| Crystal | Symmetry | System | Theory | Volume [Å³/atom] | measured |
|---|---|---|---|---|---|
| 3C-SiC | F-43m, #216 | biaxial ε∥ = -0.5%, (001) plane | DFT-PBEsol | 10.3 | unstrained SiC (F-43m): volume = 10.35 Å³/atom (diffraction) |